DFT results

| crystal | symmetry | case | measured | functional | remark | result |
|---|---|---|---|---|---|---|
| TiVGe2 | P4/mmm | - | - | MACE-MPA-0 (machine-learned potential) | without LO-TO splitting | top optical phonon 266 cm-1 |
| CaCN2 | R-3m | +0.75% biaxial strain in the (0001) plane | unstrained CaCN2 (R-3m): volume 14.54 Å³/atom (diffraction) | PET-MAD-S 1.6 (machine-learned potential) | - | volume 14.8 Å³/atom |
| Hf2ZrC3 | Immm, No. 71 | - | - | PET-OMAD-S (machine-learned potential) | - | volume 12.4 Å³/atom |
| Zr3HfO8 | Pm, No. 6 | under biaxial strain of +2.4% in the (001) plane, other dimensions fixed | - | MACE-MPA-0+D3(BJ) (machine-learned potential) | - | energy relative to the unstrained cell 15.61 meV/atom; mean in-plane stress, positive in tension 8.169 GPa |
| cristobalite-type BPO4 | I-4 | at 4 GPa | - | HSE06@PBE | - | calculated band gap 9.66 eV |
| hexagonal molybdenum phosphide | - | - | - | GGA-PBEsol | - | density of states within about 0.2 eV of the Fermi level 0.382 states/eV per atom; mean Fermi velocity 6.338 10⁵ m/s; Drude plasma energy (mean over directions) 5.573 eV; Drude plasma energy (in the basal plane) 5.272 eV; Drude plasma energy (along c) 6.131 eV; resistivity times mean free path, ρλ (mean over directions) 10.94 10⁻¹⁶ Ω m² |
| B2 ScCu | Pm-3m | - | - | AM05 | - | density of states within about 0.4 eV of the Fermi level 0.813 states/eV per atom |
| titanium diselenide | I4_1/amd, No. 141 | - | - | GGA-PBE | doubtful: it includes the strain energy of another functional's geometry | energy of formation -0.92 eV/atom |
| germanium (dopant: gallium, concentration: 10^20.55 atoms/cm³, growth temperature: 900 °C) | - | - | - | HSE (25% exact exchange in Si, 33% in Ge) defect energies with mass action | - | log10 of the holes per cm³ 20.55 |
| triarsenic acid | P-1, No. 2 | - | - | r²SCAN+D4 | - | hole mass (harmonic mean over directions) 5.277 m_e |
| AgAcSb2 | Imm2, No. 44 | - | - | r²SCAN+rVV10 | - | net moment 0.00 μB/atom |
| Ga2Mg2Lu | I4/mmm, No. 139 | compare: mixture | - | GGA-PBE | - | volume in PBE 21.04 Å³ per atom; formation energy in PBE -0.295 eV per atom |